Ni3Zn2O8 in C2/m, #12, CB electrons by HSE06 + spin-orbit coupling -> Seebeck coefficient at 300 K and a carrier concentration of 1e+18 cm⁻³ -611 μV/K, Seebeck coefficient at 300 K and a carrier concentration of 1e+19 cm⁻³ -414 μV/K, Seebeck coefficient at 300 K and a carrier concentration of 1e+20 cm⁻³ -231 μV/K, Seebeck coefficient at 300 K and a carrier concentration of 1e+21 cm⁻³ -108 μV/K
In2Se5 in I4/m, #87 by MS0 -> harmonic mean of the directional hole effective masses 0.725 mₑ
MgCl2·12H2O in P21/c, #14 by r2SCAN+rVV10 -> abs(CQ) for Cl 2.37 MHz, highest pure quadrupole resonance frequency of chlorine 1.34 MHz
Ir3LaBa4O12 in C2/m, #12 by r²SCAN -> asymptotic Curie temperature -20 K
Sn3Zn4AuSr2 in P-4m2, #115 by r²SCAN -> N_4d(EF) of Sr in states/(eV·Sr atom) 0.32, N_5d(EF) of Au in states/(eV·Au atom) 0.061, N_3d(EF) of Zn in states/(eV·Zn atom) 0.009, N_5s(EF) of Sn in states/(eV·Sn atom) 0.020, N_5p(EF) of Sn in states/(eV·Sn atom) 0.35
Ti3LiCl8 in Cm, #8 by r2SCAN+U+rVV10 -> mh* (∥ a) 2.8 mₑ, effective mass of holes in the b direction 5.6 mₑ
Al2MgSe4 in R-3m, #166 by r2SCAN+D3(BJ) -> minimum optical phonon frequency ω_min at the Γ point (imaginary modes negative) 41.76 cm^-1
ZrK2Ge2O7 in C2/c, #15, F_O center, 8f position, fractional coordinates 0.13, 0.06, 0.46, synthesis conditions most favouring the defect by r2SCAN with HSE06 band edges -> energy of formation for net charge +1 with the electron chemical potential at the VBM -2.61 eV, energy of formation for net charge 0 with the electron chemical potential at the VBM 1.77 eV, energy of formation for net charge -1 with the electron chemical potential at the VBM 5.74 eV
YBiP2O8 in I-4m2, #119, calculated at 300 K by r²SCAN -> lattice thermal conductivity along the a axis 6.0 W/m·K, κL along b 6.0 W/m·K, lattice part of the thermal conductivity along c 9.2 W/m·K
orthorhombic Mo3Al2O12 by r2SCAN shifted to the HSE06 gap -> photon energy at which the direct absorption coefficient reaches 1 μm⁻¹ 5.39 eV, computed absorption onset relative to the band gap 0.10 eV, photon energy at which the direct absorption coefficient reaches 10 μm⁻¹ 5.49 eV, direct-transition absorption coefficient α(589 nm) 0.00 per μm, photovoltaic efficiency limit of a 0.5 μm film from direct optical transitions 0.0 %
ZnPt6Pd5 in Immm, #71 by r²SCAN -> Re εr at 633 nm wavelength -20, imaginary dielectric function ε2(633 nm) 21
MoMgO4 in I41/a, #88 by GGA-PBEsol -> computed energy gap 2.39 eV [measured: MoMgO4 (C2/m): band gap 4.97 eV (single crystal, optical absorption edge)]
Ni2PdF6 in P-31m, at 600 K by r2SCAN+U -> κL 4.5 W/m·K, κL (isotopically pure) 4.5 W/m·K, lattice thermal conductivity at a grain size of 100 nm 3.5 W/m·K, thermal diffusivity of the lattice 1.4 mm²/s, volumetric heat capacity at constant volume 3.32 MJ/(m³ K), Cv-weighted anharmonic phonon linewidth as % of frequency 3.4
W3TaS7Te in P3m1, #156, Cl_S center (site 3 of 7), site fraction 1/28 by r2SCAN+D3(BJ) -> mean density of states in a window of roughly ±0.4 eV centred on EF 0.264 states/eV per atom
WBaS4 in I41/a, #88 by r²SCAN -> magnetic moment per atom 0.00 Bohr magnetons per atom
MgHgS2 in P3m1, (10-10) surface, ending in half a plane of MgS over HgS, from the bulk band edges by r²SCAN -> valence band maximum below the vacuum level 5.91 eV
In2MgS4 in I-42m, #121 by r2SCAN+rVV10 -> vibrational free energy F_vib at T = 50 K 39 meV/atom, vibrational free energy F_vib at T = 100 K 35 meV/atom, vibrational free energy F_vib at T = 200 K 18 meV/atom, vibrational free energy F_vib at T = 298 K -9 meV/atom, vibrational free energy F_vib at T = 600 K -134 meV/atom, vibrational free energy F_vib at T = 1000 K -357 meV/atom
Ti3Ta5C4 in P3m1, no spin by r²SCAN -> ΔHf -0.70 eV/atom
Sc4Ga2O in I4/mmm by r²SCAN -> ωp 1.58 eV, RMS Fermi velocity 3.00 ×10⁵ m/s, λ × ρ0 65.8 ×10⁻¹⁶ Ω m², minimum plasma energy ħω_p 1.47 eV, largest intraband plasma frequency 1.77 eV, ρ × λ (best axis) 58.6 ×10⁻¹⁶ Ω m²
SrGaAlS4 in P4/nbm by r²SCAN -> one-dimensional rms displacement of Sr atoms at 0 K 0.048 Å, one-dimensional rms displacement of Ga atoms at 0 K 0.044 Å, one-dimensional rms displacement of Al atoms at 0 K 0.052 Å, one-dimensional rms displacement of S atoms at 0 K 0.053 Å
SrO2 in Pnma, electrons by r2SCAN + spin-orbit coupling -> Seebeck coefficient at 600 K and a carrier concentration of 1e+18 cm⁻³ -664 μV/K, Seebeck coefficient at 600 K and a carrier concentration of 1e+19 cm⁻³ -466 μV/K, Seebeck coefficient at 600 K and a carrier concentration of 1e+20 cm⁻³ -273 μV/K, Seebeck coefficient at 600 K and a carrier concentration of 1e+21 cm⁻³ -104 μV/K
HfBaF6 in Cmme, #67 by r²SCAN -> me* 7.70 mₑ
Hf2La2O7 pyrochlore, N_O center, Wyckoff position 8a (0.12, 0.12, 0.12) by r2SCAN with HSE06 band edges -> (3+/2+) CTL above the VBM 0.67 eV, (3+/2+) CTL below the CBM 5.31 eV, (0/−) CTL above the VBM 1.56 eV, (0/−) CTL below the CBM 4.42 eV
monoclinic BiSrO3, mobile holes (h⁺) by HSE06 + spin-orbit coupling -> Seebeck coefficient at 300 K and a carrier concentration of 1e+18 cm⁻³ 630 μV/K, Seebeck coefficient at 300 K and a carrier concentration of 1e+19 cm⁻³ 432 μV/K, Seebeck coefficient at 300 K and a carrier concentration of 1e+20 cm⁻³ 236 μV/K, Seebeck coefficient at 300 K and a carrier concentration of 1e+21 cm⁻³ 75 μV/K
Zn2Ca6N in Fm-3m, #225 by r²SCAN -> number of interstitial electrons per formula unit 0.56
La2AgTe4 in P21/m by r2SCAN+rVV10 -> bulk resistivity times mean free path along the axis where the product is largest 443 ×10⁻¹⁶ Ω m²
ZnCN2 in I-42d, #122, N 1s core electrons, reference: TiN, in space group 225 by r²SCAN -> core-electron binding energy (CEBE) measured from the VB top 396.95 eV, BE shift -0.22 eV, initial-state contribution to the core-level shift -2.12 eV, relaxation contribution to the binding energy shift 1.89 eV
monoclinic Al2Nd4O9 by r²SCAN -> V/N 15.1 Å³ per atom
wadeite-type K2Si4O9 by optB86b-vdW -> a 6.624 Å, lattice parameter c 9.590 Å [measured: a = 6.612, c = 9.51 Å (diffraction)]
melt-quenched amorphous O57.14Al28.57Mg14.29, Os_Mg center, average over sites by HSE (remark: this method missed its lab check; a learned potential made the glass; often inside a band) -> vertical transition level (+2 → +3) relative to the valence band maximum -0.35 eV, vertical transition level (+2 → +3), depth below the conduction band minimum 5.53 eV, vertical transition level (0 → -1) relative to the valence band maximum 5.48 eV, vertical transition level (0 → -1), depth below the conduction band minimum -0.28 eV
PaS2Br2 in C2/m, #12 by HSE -> computed energy gap 1.86 eV
CrVCaB6 in Imm2, #44, under biaxial strain of +1.6% in the (001) plane by r²SCAN -> V/N 9.6 Å³ per atom